{"formula": "Sn2AgSe4", "sg": "I-4", "xc": "r2SCAN+rVV10", "computed bandgap [eV]": 0.00}
{"formula": "C10H16N6O6", "sg": "P21/c", "xc": "DFT-HSE06", "computed bandgap [eV]": 5.34}
{"formula": "Cr2MnPbO8", "sg": "C2/m", "xc": "DFT-HSE06", "computed bandgap [eV]": 2.22}
{"formula": "FeK2Ge3Se8", "sg": "P21", "xc": "DFT-r2SCAN", "computed bandgap [eV]": 0.77, "observed": "band gap = 1.95 eV (monoclinic)"}
{"formula": "Na2Ca2NpO6", "sg": "C2/m", "xc": "DFT-HSE06", "computed bandgap [eV]": 4.20}
{"formula": "Ge4S2Se5Te", "sg": "P3m1", "xc": "optB88-vdW", "computed bandgap [eV]": 0.00}
{"formula": "AuPdCa2", "sg": "Fm-3m", "case": "+1% (110) biaxial strain, out-of-plane dimension fixed", "xc": "SOGGA", "computed bandgap [eV]": 0.00}
{"formula": "Sr2YTaO6", "sg": "P21/c", "xc": "B3LYP", "computed bandgap [eV]": 5.77, "observed": "optical gap = 4.7 eV (at room temperature, from the onset of optical absorption)"}
{"formula": "tetragonal YOF", "sg": "P4/nmm", "xc": "HLE16", "computed bandgap [eV]": 6.14, "observed": "YOF (R-3m): band gap = 7.2 eV (powder)"}
{"formula": "SrRbSi2NH6F22", "sg": "P1", "xc": "GW (G₀W₀@r2SCAN)", "computed bandgap [eV]": 10.90}
{"formula": "SnHgAg2S3Se", "sg": "Cm", "case": "-2% [010] uniaxial strain", "xc": "r2SCAN+SOC", "computed bandgap [eV]": 0.20}
{"formula": "Hf2ZrN2", "sg": "R-3m", "xc": "WC", "computed bandgap [eV]": 0.00}
{"formula": "Mn6NiAs2", "sg": "P-62m", "xc": "DFT-HSE06", "computed bandgap [eV]": 0.00}
{"formula": "Rh3Cr2", "sg": "I4/mmm", "xc": "HISS", "computed bandgap [eV]": 0.00}
{"formula": "TiSi2C3", "sg": "Pmm2", "xc": "DFT-PBEsol", "computed bandgap [eV]": 1.13}
{"formula": "In2BaO4", "sg": "R-3m", "case": "keeping the BaBi2O4 lattice", "xc": "HSE06+D3", "computed bandgap [eV]": 2.02, "observed": "unstrained In2BaO4 (monoclinic, P21/c): band gap = 2.8 eV (powder, diffuse reflectance)"}
{"formula": "YAsO2S", "sg": "P3m1", "xc": "DFT-r2SCAN", "computed bandgap [eV]": 2.47}
{"formula": "Ni3TaSe4", "sg": "P-43m", "xc": "DFT-HSE06", "computed bandgap [eV]": 1.73}
{"formula": "NiMg6NaO8", "sg": "I4/mmm", "xc": "r2SCAN+U", "computed bandgap [eV]": 0.46}
{"formula": "NaRhF6", "sg": "R-3", "case": "+1% biaxial strain in the (0001) plane", "xc": "DFT-PBEsol", "computed bandgap [eV]": 0.00}
{"formula": "CdSn0.233Si0.767P2", "sg": "I-42d", "case": "random alloy", "xc": "DFT-HSE06", "computed bandgap [eV]": 1.97}
{"formula": "Hf3CaN4", "sg": "P63/mmc", "xc": "DFT-r2SCAN", "computed bandgap [eV]": 0.00}
{"formula": "Sn2TiS2Te2Se2", "sg": "C2/m", "xc": "HSE06+D3(BJ)", "computed bandgap [eV]": 0.00}
{"formula": "RbKLi2Se2", "sg": "P4mm", "case": "-1.5% biaxial strain in the (110) plane", "xc": "DD-RSH-CAM", "computed bandgap [eV]": 4.45}